Simulation summary

HSE06 run on MgSnFeF6 (C2) (remark: doubtful: the k-points may have missed a band edge, or a crossing of bands) finished: computed band gap = 3.79 eV
AM05 run on AgBi3S5 (C2/m), biaxial ε∥ = +3%, (100) plane finished: computed band gap = 0.40 eV [experiment: unstrained AgBi3S5 (C2/m): band gap 0.6 eV (polycrystal, 295 K, diffuse reflectance absorption edge)]
r2SCAN run on Li2YBiS4 (P2/m) finished: computed band gap = 2.36 eV
DD-RSH-CAM run on Bi4GeTe7 (P-3m1), r2SCAN+rVV10 optimized structure (remark: without spin–orbit coupling, which may invert its bands) finished: computed band gap = 0.79 eV [experiment: band gap 0.22 eV (0 K)]
r2SCAN run on SnSiC (P-3m1), uniaxial ε_[1-100] = +3%, ε⊥ = 0 finished: computed band gap = 0.00 eV
HSE06 run on Ba3Fe2O6 (R-3) finished: computed band gap = 4.20 eV
HSE06 run on In3Al2P4As (Imm2) finished: computed band gap = 1.98 eV
HSE06 run on Hg8Cd3TiTe12 (P1) finished: computed band gap = 0.39 eV
HSE06 run on CdGaSbO5 (C2/c) finished: computed band gap = 3.35 eV
DD-r²SCANH with spin-orbit coupling run on LiTlBr4 (P21/c) finished: computed band gap = 3.49 eV
HSE06 run on Mg30MnVO32 (P4/mmm) finished: computed band gap = 3.15 eV
HISS+SOC run on CuBOSe (Cc) finished: computed band gap = 2.79 eV
evGW0@r²SCAN run on CaAl2S4 (I422), -1.6% uniaxial deformation along [100] finished: computed band gap = 5.34 eV [experiment: unstrained CaAl2S4 (Fddd): band gap 4.63 eV (single crystal, 300 K, optical energy gap)]
r²SCAN+U run on Sr3Mn2RhO9 (P-3m1) finished: computed band gap = 0.00 eV
SOGGA11-X run on ZrSnS4 (I-4) finished: computed band gap = 4.30 eV
HSE12s+SOC run on YAuGa (C2/m) finished: computed band gap = 0.00 eV
optPBE-vdW run on ZrGeO4 (I41/amd), biaxial ε∥ = -1%, (001) plane finished: computed band gap = 4.15 eV
DD-r²SCANH with spin-orbit coupling run on zinc-blende CdTe finished: computed band gap = 1.57 eV [experiment: band gap 1.44 eV (298 K)]
PBEsol+DMFT run on CoAg2Al2 (110) (I4mm), 14.6 Å thin film finished: computed band gap = 0.00 eV
PBEsol run on TiIrPtAu (Pmmm) finished: computed band gap = 0.00 eV
r2SCAN run on CdMnTe2 (Cm), +2% biaxial strain in (001), no Poisson relaxation finished: computed band gap = 1.49 eV [experiment: unstrained CdMnTe2 (alloy, F-43m): band gap 2.1 eV (293 K, optical absorption edge)]
HSE06 run on Lu3ScSi4O14 (P2) finished: computed band gap = 6.56 eV
GAM run on HfFeGa2 (Cmcm) finished: computed band gap = 0.00 eV
LDA run on Al3BN4 (P-43m) finished: computed band gap = 3.28 eV